We ran r2SCAN+rVV10, harmonic on wurtzite CdTe (P63mc) and found that its ratio of the lowest phonon gap's upper edge to its lower (1 if there is no gap) by r2SCAN is 1, its zero-point energy by r2SCAN is 18.7 meV per atom and its vibrational entropy at 298 K by r2SCAN is 95.4 J/(mol K). Measurements on CdTe (F-43m) find a standard entropy of 100 J/(mol K) (single crystal, 298 K).
We ran DFT-PBEsol on MgCd2Sn (P4/mmm, No. 123) and found that its lowest optical phonon at the zone centre (negative if imaginary) is 60.60 cm⁻¹, its mean linear thermal expansion coefficient at 300 K is 27.00 10⁻⁶/K, its mean Grüneisen parameter at 300 K is 2.361, its heat capacity at constant pressure at 300 K is 104.32 J/(mol K) and its entropy at 298.15 K is 192.60 J/(mol K).
We ran PET-OMAD-S (machine-learned potential) on wolframite-type gallium orthoniobate (GaNbO4) and found that its lowest optical phonon at the zone centre (negative if imaginary) is 134.0 cm⁻¹, its mean linear thermal expansion coefficient at 300 K is 6.554 10⁻⁶/K, its mean Grüneisen parameter at 300 K is 1.282, its heat capacity at constant pressure at 300 K is 114.12 J/(mol K) and its entropy at 298.15 K is 105.36 J/(mol K).
When Ba3Bi5 (Fdd2, No. 43) is calculated with r2SCAN+rVV10, the energy above hull is 2 meV/atom, the cohesive energy is 3.33 eV/atom, the states at Fermi level is 0.38 per eV per atom, the unenhanced Sommerfeld coefficient is 7.28 mJ/(mol K²), the density is 7.82 g/cm³ and the formation energy with spin-orbit coupling is -0.904 eV/atom.
When Ba3Ta4O12 (Im-3m, No. 229) is calculated with DFT-r2SCAN, the isochoric heat capacity (50 K) is 63 J/(mol K), the isochoric heat capacity (100 K) is 167 J/(mol K), the isochoric heat capacity (200 K) is 310 J/(mol K), the isochoric heat capacity (298 K) is 380 J/(mol K), the isochoric heat capacity (600 K) is 446 J/(mol K) and the isochoric heat capacity (1000 K) is 464 J/(mol K).
When cadmium niobate (Cd2Nb2O7) (Ima2, No. 46) is calculated with DFT-r2SCAN, the vibrational entropy (50 K) is 30 J/(mol K), the vibrational entropy (100 K) is 86 J/(mol K), the vibrational entropy (200 K) is 188 J/(mol K), the vibrational entropy (298 K) is 268 J/(mol K), the vibrational entropy (600 K) is 438 J/(mol K) and the vibrational entropy (1000 K) is 572 J/(mol K).
When chalcopyrite silver aluminum diselenide (AgAlSe2) (temperature: 300) is calculated with PET-OMAD, anharmonic (SCPH), at 300 K, on a structure that the potential relaxed and DFT didn't, the volume at 300 K by SCPH in a learned potential is 24.22 Å³ per atom and the vibrational entropy at 300 K by SCPH in a learned potential is 151.6 J/(mol K). Measurements on AgAlSe2 (I-42d) find a volume of 23.83 Å³/atom (diffraction).
We ran DFT-r2SCAN on Sc5CoPt2In2 (P4/mbm, No. 127) and found that its energy above hull is 127 meV/atom, its cohesive energy is 4.83 eV/atom, its states at Fermi level is 0.58 per eV per atom, its unenhanced Sommerfeld coefficient is 13.7 mJ/(mol K²), its density is 7.44 g/cm³ and its formation energy with spin-orbit coupling is -0.716 eV/atom.
When Heusler LaAu2In (Fm-3m) is calculated with DFT-r2SCAN, the energy above hull is 21 meV/atom, the cohesive energy is 4.06 eV/atom, the states at Fermi level is 0.44 per eV per atom, the unenhanced Sommerfeld coefficient is 4.16 mJ/(mol K²), the density is 11.52 g/cm³ and the formation energy with spin-orbit coupling is -0.761 eV/atom.
When TiMnRh4Zn2 (P4/mmm, No. 123) is calculated with DFT-r2SCAN, the energy above hull is 0.0 meV/atom, the cohesive energy is 4.75 eV/atom, the states at Fermi level is 0.46 per eV per atom, the unenhanced Sommerfeld coefficient is 8.72 mJ/(mol K²) and the density is 9.79 g/cm³.
When Ni3Cu2Zn3 (Immm, No. 71) is calculated with PBEsol+DMFT, the electronic heat capacity coefficient γ is 9.232 mJ/(mol K²).
We ran PBEsol+DMFT on FePtNiSi3 (Pmm2) and found that its electronic heat capacity coefficient γ is 11.382 mJ/(mol K²).